First-principles data

1. KBiP2S6 in Pc: r2SCAN+rVV10 cell volume per atom 23 Å³/atom [expt.: KBiP2S6 (P21): volume = 24.25 Å³/atom (293 K, diffraction)]
2. GaAl₂P₂Sb in P3m1, trigonal, +3% uniaxial strain along [0001]: DFT-PBEsol wavenumber of the lowest-lying optical phonon at the Brillouin zone centre (negative if imaginary) 60.03 1/cm